Laboratory data

composition & method & unit cell volume [Å³] \\
\hline
PuZn2 (Fd-3m, 24 atoms per cell, diffraction) & experiment & 467.3 \\
Ba2CoWO6 (Fm-3m, 40 atoms per cell, diffraction) & experiment & 532 \\
MgS (zincblende, F-43m, 8 atoms per cell) & experiment & 177.5 \\
C6H4O2NBr (Pna21, 56 atoms per cell, 200 K, diffraction) & experiment & 671.7 \\
Mg2Si (β, cubic, Fm-3m, 12 atoms per cell, precipitate phase in Al-Mg-Si alloys) & experiment & 260.9 \\
Be3P2 (Ia-3, 80 atoms per cell) & experiment & 1046 \\
FeC3SeO3 (P-1, 32 atoms per cell, diffraction) & experiment & 563.7 \\
LiMn2O4 (spinel, Fd-3m, 56 atoms per cell, powder, X-ray diffraction) & experiment & 560.9 \\